DFT results

Compound & Space group & System & Theory & Remark & Result & measured \\
\hline
tetragonal Pd2KRbF6 & P4/mmm & - & DFT-r2SCAN & - & volume 15.7 Å³ per atom & - \\
orthorhombic ZnNi2Th4Y2 & Immm & - & r2SCAN+rVV10 & - & density 9.41 g/cm³; energy above competing phases 103 meV/atom; cohesive energy 5.24 eV/atom; states at Fermi level 1.00 per eV per atom & - \\
hexagonal hafnium nitride & P63/mmc & - & DFT-PBEsol & - & volume 11.8 Å³ per atom & HfN (Fm-3m): volume 11.53 Å³/atom (diffraction) \\
tetragonal Cd2PtPd & P4/mmm & - & DFT-PBEsol & - & phonon-limited resistivity at 300 K along the best direction 2.35 μΩ cm; ratio of the highest to the lowest resistivity by direction 1.83; phonon-limited resistivity at 77 K by Ziman's formula 0.68 μΩ cm; rise of the phonon-limited resistivity with temperature at 300 K 0.35 % per K; Drude lifetime of the electrons at 300 K 30.2 fs; plasma energy in PBEsol 6.92 eV & - \\
TlMgCl3 & Pnma & - & r2SCAN+rVV10 & - & density 4.62 g/cm³; energy above competing phases 11 meV/atom; cohesive energy 3.46 eV/atom & - \\
trigonal Ge2Sb2Se3S2 & P-3m1 & - & DFT-HSE06 & - & theoretical least direct gap 0.32 eV; theoretical band gap with spin-orbit coupling 0.24 eV & - \\
tetragonal PdLaSb2 & P4/nmm & - & DFT-PBEsol & - & volume 24.8 Å³ per atom & - \\
KBa2NPo & Pmc21 & - & DFT-HSE06 & - & theoretical band gap 0.91 eV & - \\
monoclinic YLiSe2 & Cm & gap: HSE06, wavelength: 589, thickness: 500 & r2SCAN with independent particles and HSE06's gap & - & spread of the onset of absorption between polarisations 0.38 eV; absorption coefficient at 589 nm 0.02 per μm; limiting solar efficiency of a film 500 nm thick 4.6 %; electronic permittivity by independent particles 6.04 & - \\
fcc Ir & Fm-3m & -1.5% biaxial strain in the (001) plane & DFT-PBE & - & resistivity times mean free path, ρλ (in the basal plane) 3.755 10⁻¹⁶ Ω m²; resistivity times mean free path, ρλ (along c) 3.471 10⁻¹⁶ Ω m²; energy relative to the unstrained cell 12.25 meV/atom; mean in-plane stress, positive in tension -9.539 GPa & - \\
monoclinic SnGeSi4O12 & C2 & (001) in-plane biaxial strain of -0.8% & DFT-PBEsol & doubtful & hole mass (harmonic mean over directions) 3.958 m_e & - \\
Ta2AlB6 & R-3m & - & PET-OMAD-S (machine-learned potential) & - & shear modulus (Hill average) 162.1 GPa; Young's modulus (Hill average) 396.7 GPa; highest zone-centre vibration of the computed cell 925.2 cm⁻¹; Poisson's ratio (Hill average) 0.224; longitudinal speed of sound in a polycrystal 6.957 km/s; transverse speed of sound in a polycrystal 4.150 km/s & - \\
RbCuO2 & Cmcm & - & DFT-PBE & - & net magnetic moment 0.00 μB per atom & - \\
hawleyite (cadmium sulphide) & - & (001) in-plane biaxial strain of -1.2% & PET-MAD-S 1.6 (machine-learned potential) & - & energy relative to the unstrained cell 0.893 meV/atom; mean in-plane stress, positive in tension -0.480 GPa & - \\
rhombohedral Ni3La & R-3m & - & DFT-PBEsol & - & net magnetic moment 0.00 μB per atom & - \\
Al3NAs2 & I-4m2 & - & DFT (LDA) & - & volume 17.2 Å³ per atom & - \\
trigonal silver aluminium sulfide & P3m1 & under uniaxial strain of -0.75% in the [0001] direction & DFT-PBEsol & - & theoretical smallest direct gap 1.951 eV & unstrained AgAlS2 (chalcopyrite, I-42d): band gap 3.13 eV \\
cubic HLuO2 & Pa-3 & - & PET-OMat-S+D3(BJ) (machine-learned potential) & - & shear modulus (Hill average) 65.36 GPa; Young's modulus (Hill average) 172.9 GPa; elastic constant C11 236.7 GPa; elastic constant C12 125.7 GPa; elastic constant C44 72.94 GPa; Poisson's ratio (Hill average) 0.323 & - \\
w-boron nitride & - & - & r2SCAN+rVV10 & - & density 3.50 g/cm³; energy above competing phases 42 meV/atom; cohesive energy 6.92 eV/atom & density 3.48 g/cm³ (wurtzite, 300 K); BN (phase not stated): cohesive energy 6.68 eV per atom (tetrahedrally bonded form) \\
rhombohedral AuPt & R-3m & - & DFT-PBEsol & - & phonon-limited resistivity at 300 K along the best direction 8.07 μΩ cm; ratio of the highest to the lowest resistivity by direction 1.01; phonon-limited resistivity at 77 K by Ziman's formula 1.63 μΩ cm; rise of the phonon-limited resistivity with temperature at 300 K 0.35 % per K; Drude lifetime of the electrons at 300 K 15.2 fs; plasma energy in PBEsol 6.30 eV & - \\
hexagonal Ni2La2I & P63/mmc & - & DFT-r2SCAN & - & theoretical band gap 0.00 eV & - \\
monoclinic SrHgC2O6 & P21/c & - & DFT-r2SCAN & - & density 4.79 g/cm³; energy above competing phases -4 meV/atom; cohesive energy 5.20 eV/atom & - \\
tetragonal AgTi2H2 & I4/mmm & - & rev-vdW-DF2 & - & density 6.23 g/cm³; energy above competing phases 80 meV/atom; states at Fermi level 0.71 per eV per atom & - \\
rhombohedral CrAuSeS & R3m & - & r2SCAN+rVV10, averaged at 300 K & - & mean hole mass 0.57 mₑ & - \\
cubic zirconium trialuminide & - & - & DFT-r2SCAN & - & Drude plasma energy (mean over directions) 6.803 eV; resistivity times mean free path, ρλ (mean over directions) 9.737 10⁻¹⁶ Ω m²; Poisson's ratio (Hill average) 0.227; longitudinal speed of sound in a polycrystal 7.082 km/s; transverse speed of sound in a polycrystal 4.209 km/s; elastic Debye temperature 539.1 K & ZrAl3 (I4/mmm): Poisson's ratio 0.19 (single crystal), Debye temperature 577 K (single crystal, 295 K, from elastic constants, ultrasonic velocities) \\
MgCdSe2 & P3m1 & - & DFT-PBE & - & volume 28.4 Å³ per atom & - \\
monoclinic sodium nitrate & C2/c & - & DFT-r2SCAN & - & net magnetic moment 0.00 μB per atom & - \\
RbHS & P21/m & - & DFT-HSE06 & - & theoretical least direct gap 4.19 eV; density 2.41 g/cm³; energy above competing phases -146 meV/atom & - \\
Heusler Pd2LiGe & - & - & r2SCAN+rVV10 & - & volume 13.6 Å³ per atom & - \\
tetragonal B2NP & P-4m2 & - & PET-MAD-S 1.6 (machine-learned potential) & - & lowest optical phonon at the zone centre (negative if imaginary) 432.3 cm⁻¹ & - \\
cubic Zn4SeS3 & P-43m & - & DFT-PBEsol & - & theoretical band gap 1.79 eV & - \\
tetragonal Ca2GeSiN4 & I-4 & - & G0W0 from r2SCAN, before the exciton & - & theoretical band gap by G0W0, before the exciton 5.40 eV & - \\